Cs2TeS4 (space group C2/m)
functional: r²SCAN+rVV10
bulk modulus B: 21 GPa

ZnAg7F12 (space group R-3)
functional: r²SCAN
bulk modulus B: 22 GPa

Ca3P2O8 (space group R-3m)
functional: r²SCAN
bulk modulus B: 113 GPa
lab value: bulk modulus 100.2 GPa (powder, 300 K, synchrotron XRD in diamond-anvil cell to 40 GPa)

Li6Zr6HCl18 (space group P1)
functional: r²SCAN
bulk modulus B: 24 GPa

Zr6O11 (space group Pmm2)
functional: r²SCAN
bulk modulus B: 173 GPa

NbP2S6 (space group P1)
functional: r²SCAN+rVV10
bulk modulus B: 24 GPa

V2BaO6 (space group P-31m)
functional: r²SCAN
bulk modulus B: 99 GPa
lab value: V2BaO6 (C222): bulk modulus 50 GPa (powder X-ray diffraction in a diamond anvil cell below 4 GPa)

ordered Zr0.5Ti0.5Si2 (space group Amm2)
functional: r²SCAN
bulk modulus B: 133 GPa

BiTlO4 (space group P2_1/c)
functional: r²SCAN
bulk modulus B: 117 GPa

CoNi2Rh (space group Ama2)
functional: r²SCAN
bulk modulus B: 228 GPa

Co7Li4O16 (space group P2_1)
functional: GGA-PBEsol
bulk modulus B: 116 GPa

yavapaiite-type SrGeP2O8 (space group C2/m)
functional: r²SCAN
bulk modulus B: 87 GPa